DFT results

We ran DFT-r2SCAN on Sn2Pt3Pd3 (space group Pmmm) and found that its volume is 16 Å³/atom. When AuIn5S4Se4 (space group P-42m) is calculated with DFT-PBEsol, the volume is 26 Å³/atom. We ran DFT-r2SCAN on Sr2CuPuS5 (space group Cmc21) and found that its volume is 24 Å³/atom. When Co2Cr3N (space group P4_132) is calculated with DFT-r2SCAN, the volume is 11 Å³/atom. We ran PET-OMAD-S (machine-learned potential) on Sn2InPtBa (space group Imm2) (-1.6% biaxial strain in the (001) plane) and found that its volume is 26 Å³/atom. We ran r²SCAN+rVV10 on SnBi2As3 (space group I4/mmm) and found that its volume is 26 Å³/atom. When Sr3NI3 (space group C2/m) is calculated with r²SCAN+rVV10, the volume is 35 Å³/atom. When GaBe2Cu2Co2Mn (space group P4/mmm) is calculated with DFT-r2SCAN, the volume is 11 Å³/atom. We ran r²SCAN+rVV10 on PdSr3H4O (space group P4/mmm) and found that its volume is 14 Å³/atom. We ran DFT-PBEsol on ZnBa2H6 (space group P-3m1) (+1.2% biaxial strain in the (0001) plane) and found that its volume is 13 Å³/atom. When In4NiY (space group Cmcm) is calculated with DFT-r2SCAN, the volume is 22 Å³/atom. We ran DFT-HSE06 on ordered FeAl1.5Ga0.5 (space group C2) (-0.5% biaxial strain in the (001) plane) and found that its volume is 12 Å³/atom. When BaSrCu2Sn4 (space group Amm2) is calculated with DFT-r2SCAN, the volume is 26 Å³/atom. We ran HSE06+D3 on ordered Ga0.25Al0.75Sb (space group Pmn2_1) and found that its volume is 28 Å³/atom. We ran DFT-HSE06 on InAl5N6 (space group P3m1) and found that its volume is 11 Å³/atom. We ran r²SCAN+rVV10 on In3AuTe5 (space group R3) and found that its volume is 34 Å³/atom. We ran DFT-PBEsol on Ba3CaTe2Se2 (space group Ima2) and found that its volume is 36 Å³/atom. We ran DFT-r2SCAN on VAs (space group I4_1md) and found that its volume is 15 Å³/atom. We ran DFT-r2SCAN on Mn2Sb3 (space group R-3c) and found that its volume is 23 Å³/atom. We ran r²SCAN+rVV10 on ReGaI6 (space group P-1) and found that its volume is 41 Å³/atom. We ran N12 on InNiMg5 (space group P4/mmm) and found that its volume is 20 Å³/atom. We ran r²SCAN+rVV10 on CuK3Rb2As2 (space group P6_3/mmc) and found that its volume is 34 Å³/atom. When AlGa2ZnAs4 (space group I-42m) is calculated with DFT-r2SCAN, the volume is 23 Å³/atom. When Be2Mn (space group P6_3/mmc) is calculated with DFT-r2SCAN, the volume is 9 Å³/atom. We ran DFT-PBEsol on IrMn7 (space group Fm-3m) (-0.5% uniaxial strain along [001]) and found that its volume is 11 Å³/atom. We ran DFT (LDA) on ZrTeSe4 (space group C2/m) and found that its volume is 26 Å³/atom. We ran vdW-DF3-opt2 on T′-CuNd2O4 and found that its volume is 14 Å³/atom. In the lab, it shows a volume of 13.57 Å³/atom (293 K, diffraction). When La2YMn4Sn4 (space group Immm) (at 4 GPa) is calculated with DFT-HSE06 (remark: not the ground state), the volume is 23 Å³/atom. We ran DFT-PBEsol on HfGeO4 (space group P-4m2) and found that its volume is 10 Å³/atom. As measured, HfGeO4 (I41/a) has a volume of 10.34 Å³/atom (diffraction). We ran DFT-HSE06 on ordered Cd0.6Mg0.4S0.2Se0.8 (space group R3m) and found that its volume is 27 Å³/atom. When Rh4GaAs (space group Pmc21) is calculated with DFT-r2SCAN, the volume is 14 Å³/atom. When MoV2Ge2 (space group P4/mbm) is calculated with DFT-HSE06, the volume is 14 Å³/atom.